First-principles data

formula; space group; system; theory; calculated E_gap [eV]; expt.
BaCaSn; Pnma; -; r2SCAN+rVV10; 0.48; -
In1 Mg3 Rh3; R3̄m; -; DFT (r2SCAN); 0.00; -
Ge5Si11; Cm; -; hybrid DFT (HSE06); 1.05; -
Ba2 Ni1 O6 Te1; Fm3̄m; -; hybrid DFT (HSE06); 3.35; -
Br6 Po1 Ru1; P3̄1m; -; r2SCAN+rVV10; 1.19; -
Al2 Mo1; Cmmm; -; HSE12s; 0.00; Al2 Mo1 (phase not stated): band gap 0 eV (metallic, no gap)
C₅H₉NO₅Rh; P1̄; -; hybrid DFT (HSE06); 3.94; -
Ga7 In1 S1 Se7; P3m1; under 1.5 GPa; rev-vdW-DF2; 0.64; -
NaCl-type sodium bromide; -; -; HSE06+D3; 5.61; band gap 7.5 eV (rock-salt, approximate)
B6 O12 Se1 Zn4; I4̄3m; -; DFT (r2SCAN); 5.12; band gap 4.42 eV (optical)
Cu3Au-type TaIr₃; -; under 8 GPa; HISS; 0.00; -
Ca1 Cs3 F9 Zn2; P3̄m1; -; DFT (r2SCAN); 5.82; -
Ca1 Ge2 Ir2; Fmmm; -; DFT (LDA); 0.00; -
Ba1 La1 P1 Se1; R3m; using the SrLaPSe cell parameters; LAK; 1.34; -
F1 Na3 Te1; Pm3̄m; under 4 GPa; DFT (r2SCAN); 3.54; -
As1 I1 Te1; P3m1; -; DD-r2SCANH; 1.39; -